[r2SCAN meta-GGA] half-Heusler hafnium nickel stannide, at a temperature of 300 K: lattice thermal conductivity = 19 W/(m K), isotopically pure lattice thermal conductivity = 20 W/(m K), lattice thermal conductivity in 100 nm grains = 9.9 W/(m K), lattice thermal diffusivity = 9.1 mm²/s, isochoric heat capacity = 2.09 MJ/(m³ K), heat capacity weighted anharmonic linewidth percent of frequency = 0.54 [experiment: thermal conductivity 6.7 W/(m K) (300 K)]
[DFT (PBEsol)] hcp indium metal, input structure: Cmcm, No. 63: bulk modulus = 43 GPa [experiment: In (tetragonal, I4/mmm): bulk modulus 41.1 GPa (298 K)]
[r2SCAN meta-GGA] TiNi3Ga2 (P-3m1): shear modulus = 56.9 GPa, Young's modulus = 154 GPa, Poisson ratio = 0.36, density = 8.20 g/cm³, hydrostatic bulk modulus = 180 GPa, universal anisotropy index = 2.6
[r2SCAN meta-GGA] cubic AcPt3 (#221): density = 16.97 g/cm³, energy above competing phases = 249 meV/atom, cohesive energy = 5.89 eV/atom, states at Fermi level = 0.57 per eV per atom
[r²SCAN+rVV10] hexagonal Ta3AlC2(0001)/3C-Ag(111) interface: work of separation = 3.31 J/m², shortest distance across = 2.70 Å, contact potential = 0.598 eV
[TASK] orthorhombic TiMo3Se6Te2 (#44), under 2 GPa: calculated band gap = 0.00 eV
[r²SCAN with HSE06 band edges] monoclinic Sr3B2S6 (#15), antisite B on the S sublattice (B_{S}), site (0.22, 0.31, 0.78), multiplicity 8, Wyckoff letter f (remark: further charges may be stable): unpaired electrons (charge +3) = 0.00, unpaired electrons (charge +2) = 1, unpaired electrons (charge 0) = 1, unpaired electrons (charge -1) = 0.00, unpaired electrons (charge -2) = 1
[r2SCAN meta-GGA] tetragonal Cs3TiF7 (#127): mean Bader basin volume (Cs) = 34.9 Å³, mean Bader basin volume (Ti) = 6.4 Å³, mean Bader basin volume (F) = 16.0 Å³
[r2SCAN meta-GGA] tetragonal CaPtAsN (#129): volume = 17.0 Å³ per atom
[DFT (PBEsol)] trigonal Ga4Al2As5Sb (#156): energy of formation = -0.27 eV per atom
[r²SCAN+rVV10] tetragonal Pb5Te4Se (#139): energy of formation = -0.51 eV per atom
[AM05] rhombohedral GaBAs2 (#160): calculated smallest direct gap = 0.380 eV
[r²SCAN+U] cubic Yb2Mn2O7 (#227): site moments (Yb) = 0.92 μB, site moments (Mn) = 2.69 μB
[DFT (PBEsol)] orthorhombic Zr6AgAu2 (#69): energy of formation = -0.34 eV per atom
[WC] tetragonal SrHfO3 (I4/mcm), Y substituting for Hf, 1 in 6 (remark: doubtful: the cell's symmetry or starting geometry may have kept it from a lower structure): largest spin moment on one atom = 0.232 μB
[r2SCAN meta-GGA] tetragonal Zr4MoIn3 (#123): energy of formation = -0.32 eV per atom
[DFT (PBEsol)] hexagonal Ti6Ge2Pt (#189): calculated band gap = 0.00 eV
[r2SCAN meta-GGA] MnFeAl (Pnma): volume = 13.0 Å³ per atom
[AM05] InB3P2Sb2 (P-4m2) (remark: doubtful: it includes the strain energy of another functional's geometry): energy of formation = 0.23 eV per atom
[r²SCAN+rVV10] tetragonal Rb4VSe4 (#137): effective density of valence states at 300 K = 2.8e+20 per cm³, distance to the next valence band of its spin = 0.00 eV, distance to the valence top of the other spin = 1.16 eV
[r2SCAN meta-GGA] triclinic SrTaSO7 (#2): calculated least direct gap = 1.29 eV
[optB86b-vdW] hexagonal GST147: volume = 31.5 Å³ per atom
[r²SCAN+rVV10] monoclinic SbAsTe3 (#12): hole mass (at 11° from the normal to the ab plane) = 0.13 m_e, hole mass (along b) = 0.22 m_e, hole mass (at 11° from a) = 0.61 m_e
[r²SCAN with HSE06 band edges] orthorhombic Sr3CaO4 (#65), antisite Ca on the Sr sublattice (Ca_{Sr}), Wyckoff position 4f (0.25, 0.25, 0.5), growth conditions most favorable for the defect: formation energy with Fermi level in mid gap = 0.08 eV